Calculated properties

| Compound | Symmetry | System | Theory | Remark | Result | expt. |
|---|---|---|---|---|---|---|
| MgHgSn2P4 | I-4 | free carriers (electrons) | HSE06 + spin-orbit coupling | - | highest power factor over relaxation time (300 K) 2.6 ×10¹⁰ W/(m K² s); highest power factor over relaxation time (600 K) 10 ×10¹⁰ W/(m K² s); highest power factor over relaxation time (900 K) 23 ×10¹⁰ W/(m K² s) | - |
| ScTe2 | Immm | - | PBEsol + spin-orbit coupling | - | root mean square Fermi speed 0.62 ×10⁶ m/s; coupling weighted logarithmic mean phonon energy 13 meV; coupling weighted root mean square phonon energy 16 meV; lambda times mean square phonon energy 110 meV²; phonon energy below which half of lambda lies 12 meV; highest phonon energy 30 meV | - |
| trirutile Fe2TeO6 | - | - | HSE | - | sizes of the largest moments within atomic spheres (Fe) 4.06 μB | ordered moment = 4.19 μB (powder, for Fe, 4.2 K, neutron diffraction) |
| TlFeBr4 | Pnna | (001) surface, film 15.2 angstroms in thickness | HSE | not the ground state | magnetic moment 0.8 μB/atom | - |
| Ru2HfSi | Fm-3m | - | r²SCAN | - | mean longitudinal polar phonon 37 meV | - |
| TiTa2O6 | C2/m | - | r2SCAN+U shifted to the HSE06 gap | - | refractive index at long wavelengths 3.00; electronic permittivity 8.98; birefringence at long wavelengths 1.159; birefringence at 589 nm 0.282; onset of direct absorption at 1 per μm 0.78 eV; calculated onset above band gap 0.07 eV | - |
| C3H3O3N3 | C2/c | - | r2SCAN+rVV10 shifted to the HSE06 gap | - | refractive index at long wavelengths 1.67; electronic permittivity 2.77; refractive index at 589 nm 1.69; birefringence at long wavelengths 0.395; birefringence at 589 nm 0.417; Abbe number 44 | - |
| C | Fd-3m | Sn on C's site | HSE | - | net spin moment (charge 0) 0 μB | - |
| BaMgF4 | Cmcm | uniaxial strain ε = +1% along [010] | GGA-PBEsol | - | calculated band gap 7.0 eV | unstrained BaMgF4 (Cmc21): optical gap = 9.5 eV (absorption onset from transmission and excitation spectra) |
| LiPt2CdGa2 | P-3m1 | - | r²SCAN | - | highest NQR line (Ga) 10.1 MHz | - |
| KCu2VS4 | Ama2 | at 300 K | r²SCAN | - | median speed (heat carriers along the best direction) 1.4 km/s; median lifetime (heat carriers along the best direction) 1.5 ps | - |
| La4B6O15 | C2/c | - | r²SCAN | - | electrons per atom (filled shells, La 5d) 1.1; band centre from the valence band top (filled shells, La 5d) -2.59 eV; electrons per atom (filled shells, La 4f) 0.2; band centre from the valence band top (filled shells, La 4f) -1.62 eV; electrons per atom (filled shells, B 2p) 1.0; band centre from the valence band top (filled shells, B 2p) -5.15 eV | - |
| ScZr4N | C2/c | - | r²SCAN | - | mean Bader charge (Sc) 1.13 e; mean Bader charge (Zr) 0.21 e; mean Bader charge (N) -1.99 e | - |
| TlCu2BrCl2 | P21/m | - | r2SCAN+rVV10 | - | energy above hull 26 meV/atom; cohesive energy 3.18 eV/atom; density 5.77 g/cm³; formation energy with spin-orbit coupling -0.690 eV/atom | - |
| MoNi3Pt3 | P6_3/m | - | r²SCAN | - | unscreened plasma energy of free electrons 2.57 eV; least unscreened plasma energy over polarisations 2.47 eV; plasmonic quality −ε1/ε2 at 633 nm 0.29; sunlight absorbed by an opaque piece 31 %; daylight through a 10 nm film 13 %; width of hyperbolic range 0.00 eV | - |
| Hf2ZrTiN4 | P2/m | - | r²SCAN | - | calculated band gap with spin-orbit coupling 0.00 eV | - |